Rb2NiCl6 in Fm-3m, start: r²SCAN; derived from G0W0@r2SCAN; theoretical abs(Eg(G0W0) − 2.3 eV) 0.26 eV
ScZrCo in Fmmm; r2SCAN meta-GGA; average volume per atom 19 Å³/atom
NiCrO3 in R-3; r2SCAN+rVV10; E_form -1.8 eV/atom
L12 Pd3Ti in Pm-3m; GGA-PBEsol; mass per unit volume 10.55 g/cm3; average nearest-neighbor distance 2.734 Å; lattice parameter along the a axis 3.866 Å; mean distance d_avg of the 12 nearest atoms from the Ti site 2.734 Å [experimental value: a = 3.82 Å (diffraction)]
NaTl-type LiCd in Fd-3m; GGA-PBEsol; compression modulus 41 GPa
LaAl2Ge2 in P-3m1; MACE-MPA-0 (machine-learned potential); average volume per atom 23 Å³/atom [experimental value: volume 22.43 Å³/atom (diffraction)]
NiAs-type AuSn, (11-20) biaxial strain, ε = +2%; r2SCAN meta-GGA; average volume per atom 23 Å³/atom [experimental value: unstrained AuSn (P63/mmc): volume 22.35 Å³/atom (diffraction)]
ScTiW2B6 in I41md; r2SCAN meta-GGA; compression modulus 286 GPa
KBaAs in P63/mmc; r2SCAN+rVV10; average volume per atom 33 Å³/atom
LiCrSn2Se6 in P-31m; r2SCAN+rVV10; theoretical Eg (direct) 1.15 eV
CuTaO3 in R-3c; r2SCAN meta-GGA; net magnetization 0.0 μB per atom
Zn2(NH2)F3 in Cm; HSE06 hybrid DFT; average volume per atom 13 Å³/atom
Sc2OsGa in P4/mmm; r2SCAN meta-GGA; mass per unit volume 8.27 g/cm3; cohesive energy 5.40 eV/atom; DOS at the Fermi level 0.33 per eV per atom
Ba3In2UO9 in P-3m1; r2SCAN+rVV10 with independent particles and HSE06's gap, at long wavelengths; zero-frequency birefringence at the independent-particle level 0.020; static refractive index in the independent-particle approximation 2.02
zinc-blende AlP in F-43m; GGA-PBEsol; modulus of rigidity (Hill average) 46.02 GPa; isotropic Young's modulus in the Voigt–Reuss–Hill (VRH) scheme 117.3 GPa; elastic constant C11 127.9 GPa; elastic constant C12 66.07 GPa; elastic constant C44 60.06 GPa
Tl3NbO4 in I-43m; r2SCAN meta-GGA; mass per unit volume 7.93 g/cm3; E_hull (compound itself excluded from the hull) 106 meV/atom; cohesive energy 4.62 eV/atom